Simulation summary

K₃La₃HfTe₈ (R-3m, No. 166)
functional: r2SCAN+rVV10
calculated lowest direct energy gap with spin–orbit effects: 1.16 eV

PbHfGeO₅ (C2/c, No. 15)
functional: DFT (r2SCAN)
calculated lowest direct energy gap with spin–orbit effects: 3.45 eV

SnN2 (Pa-3)
functional: DFT (r2SCAN)
calculated lowest direct energy gap with spin–orbit effects: 1.83 eV

Ac₂PtO₄ (Cmce, No. 64)
functional: DFT (r2SCAN)
calculated lowest direct energy gap with spin–orbit effects: 0.56 eV

K2SnHCl5 (Cmc21)
functional: r2SCAN+rVV10
calculated lowest direct energy gap with spin–orbit effects: 2.96 eV

CsHgBr₃ (P3₁21, No. 152)
functional: r2SCAN+rVV10
calculated lowest direct energy gap with spin–orbit effects: 1.72 eV
measured: CsHgBr3 (trigonal noncentrosymmetric, P32): band gap 3.0 eV (powder, UV-vis diffuse reflectance)

Rb₂PbZnI₆ (R3, No. 146)
functional: r2SCAN+rVV10
calculated lowest direct energy gap with spin–orbit effects: 2.40 eV

BiAlO₃ (R3m, No. 160)
functional: DFT (r2SCAN)
calculated lowest direct energy gap with spin–orbit effects: 3.17 eV

Rb3AcSb2Se6 (C2/m)
functional: r2SCAN+rVV10
calculated lowest direct energy gap with spin–orbit effects: 1.84 eV

RbHgCl₂F (P2₁/m, No. 11)
functional: r2SCAN+rVV10
calculated lowest direct energy gap with spin–orbit effects: 2.86 eV

K3Tl3PbBr8 (R-3m)
functional: r2SCAN+rVV10
calculated lowest direct energy gap with spin–orbit effects: 3.41 eV

LiBiO₂ (Ibam, No. 72)
functional: r2SCAN+rVV10
calculated lowest direct energy gap with spin–orbit effects: 2.42 eV

CsSrBiBr6 (P312)
functional: r2SCAN+rVV10
calculated lowest direct energy gap with spin–orbit effects: 2.82 eV

ordered Hg₀.₂₅Cd₀.₇₅S (P-43m, No. 215)
functional: r2SCAN+rVV10
calculated lowest direct energy gap with spin–orbit effects: 1.03 eV

Ag₃In₃SnS₈ (R-3m, No. 166)
functional: DFT (r2SCAN)
calculated lowest direct energy gap with spin–orbit effects: 0.45 eV

K₂PbBi₂O₆ (C2/m, No. 12)
functional: DFT (r2SCAN)
calculated lowest direct energy gap with spin–orbit effects: 1.65 eV

Rb3TlSb2 (Ibam)
functional: r2SCAN+rVV10
calculated lowest direct energy gap with spin–orbit effects: 0.61 eV

Bi₂GeO₅ (Cm, No. 8)
functional: DFT (r2SCAN)
calculated lowest direct energy gap with spin–orbit effects: 2.30 eV
measured: Bi2GeO5 (orthorhombic, Cmc21): optical gap 3.35 eV (powder, nanostructure, from absorption edge near 370 nm, nanosheet microflowers, UV-vis diffuse reflectance)

RbTaOI4 (C2)
functional: r2SCAN+rVV10
calculated lowest direct energy gap with spin–orbit effects: 1.11 eV

Rb₂Cd₂TeSe₂ (C2/m, No. 12)
functional: r2SCAN+rVV10
calculated lowest direct energy gap with spin–orbit effects: 0.67 eV

BaCaSn (Pnma, No. 62)
functional: DFT (r2SCAN)
calculated lowest direct energy gap with spin–orbit effects: 0.51 eV

K₂PbZrS₄ (P2/m, No. 10)
functional: r2SCAN+rVV10
calculated lowest direct energy gap with spin–orbit effects: 0.85 eV

Na₂AgPaCl₈ (P2/m, No. 10)
functional: r2SCAN+rVV10
calculated lowest direct energy gap with spin–orbit effects: 0.62 eV

La₃ReO₈ (Cmcm, No. 63)
functional: DFT (r2SCAN)
calculated lowest direct energy gap with spin–orbit effects: 2.22 eV

hafnium(IV) oxide (HfO₂) (P2₁2₁2, No. 18)
functional: DFT (r2SCAN)
calculated lowest direct energy gap with spin–orbit effects: 4.73 eV
measured: HfO2 (monoclinic, P21/c): smallest direct gap 5.61 eV (powder, 300 K, diffuse reflectance)

KPdPaTe₃ (Cmcm, No. 63)
functional: r2SCAN+rVV10
calculated lowest direct energy gap with spin–orbit effects: 0.45 eV

NaHf₂N₃ (Cmcm, No. 63)
functional: DFT (r2SCAN)
calculated lowest direct energy gap with spin–orbit effects: 1.03 eV

ThS₃ (P2₁/m, No. 11)
functional: r2SCAN+rVV10
calculated lowest direct energy gap with spin–orbit effects: 2.31 eV

ordered K₀.₂₅Li₀.₇₅PaS₃ (Im-3, No. 204)
functional: DFT (r2SCAN)
calculated lowest direct energy gap with spin–orbit effects: 1.76 eV

RbK₂Sn₂Br₇ (Imm2, No. 44)
functional: r2SCAN+rVV10
calculated lowest direct energy gap with spin–orbit effects: 1.85 eV

PbZrBr₆ (C2/m, No. 12)
functional: r2SCAN+rVV10
calculated lowest direct energy gap with spin–orbit effects: 2.49 eV

Ba₃Ta₂S₈ (R-3m, No. 166)
functional: r2SCAN+rVV10
calculated lowest direct energy gap with spin–orbit effects: 2.75 eV